{"formula": "RaPtF₆", "sg": "R3̄", "case": "temperature: 300", "xc": "Boltzmann equation in r2SCAN", "average κL at 300 K (BTE, r2SCAN) [W m⁻¹ K⁻¹]": 2.59}
{"formula": "(112̄0) GaAlSb₂ surface", "sg": "P3m1", "case": "d_slab = 8.8 Å", "xc": "GGA-PBE", "surface formation energy [J m-2]": 0.43}
{"formula": "NaLiNb₂O₆", "sg": "R3", "case": "-1% biaxial strain parallel to (112̄0)", "xc": "GGA-PBEsol", "remark": "doubtful", "hole effective mass mh* harmonically averaged over directions [m_e]": 2.718}
{"formula": "Mn₂NiGe₂", "sg": "Pnma", "xc": "r²SCAN", "density [g/cm^3]": 7.21, "energy of cohesion [eV/atom]": 4.00, "DOS at EF [per eV per atom]": 0.265}
{"formula": "sulphotsumoite (Bi₃Te₂S)", "case": "neutral S-on-Bi antisite defect (S(Bi)) (next to 3 S), 36-atom supercell, elemental reference states", "xc": "optB88-vdW", "remark": "doubtful: it includes the strain energy of another functional's geometry", "energy of formation [eV]": 1.54}
{"formula": "HgCdI₄", "sg": "C2/m", "xc": "HSE06+D3", "net spin moment [μB per atom]": 0.00}
{"formula": "KHf₂SbO₆", "sg": "R3m", "xc": "r²SCAN", "volume [Å3/atom]": 14.6}
{"formula": "Mn3GaN", "sg": "Pm-3m", "xc": "r²SCAN", "density [g/cm^3]": 6.48, "E_compound − E_competing phases [meV/atom]": -17, "energy of cohesion [eV/atom]": 3.87, "DOS at EF [per eV per atom]": 0.52}
{"formula": "PrSi₂", "sg": "I4₁/amd", "xc": "GGA-PBE", "remark": "4f levels left out", "computed bandgap [eV]": 0.00, "observed": "band gap 0 eV (tetragonal, metallic, no gap)"}
{"formula": "Th4Si3Te2", "sg": "P-3m1", "xc": "GGA-PBEsol", "density [g/cm^3]": 8.89, "DOS at EF [per eV per atom]": 0.52}
{"formula": "ZnN₄H₈Cl₂", "sg": "C2/m", "xc": "r2SCAN+D4", "principal component of the electric field gradient at the chlorine nucleus [10²¹ V/m²]": 5.13, "Cl quadrupolar asymmetry parameter ηQ": 0.19, "chlorine-35 nuclear quadrupole resonance (NQR) frequency [MHz]": 5.10, "³⁵Cl NQCC [MHz]": 10.13}
{"formula": "MgZn₅O₆", "sg": "Cm", "xc": "GGA-PBEsol", "computed bandgap [eV]": 1.04}
{"formula": "MgGeN₂", "sg": "P3m1", "xc": "GGA-PBE", "computed smallest direct gap [eV]": 0.174, "observed": "MgGeN2 (Pna21): band gap 4.28 eV (film, optical transmittance)"}
{"formula": "Ga₂AlSb₃", "sg": "I4̄m2", "xc": "GGA-PBEsol", "Debye temperature (elastic) [K]": 263.2}
{"formula": "WOsSi", "sg": "Pnma", "xc": "r²SCAN", "net spin moment [μB per atom]": 0.00}
{"formula": "fluorite-type SrCl₂", "xc": "GGA-PBEsol", "softest optical mode frequency at q = 0 (negative if unstable) [cm-1]": 143.3, "isotropic average of the lattice thermal conductivity tensor at 300 K [W m⁻¹ K⁻¹]": 2.918, "average κL at 300 K (isotopically pure) [W m⁻¹ K⁻¹]": 2.941, "observed": "thermal conductivity 2.2074 W/(m K) (ceramic, 299.01 K, hot pressed with 3 vol% TiO2, corrected for TiO2 and radiation, radial heat flow)"}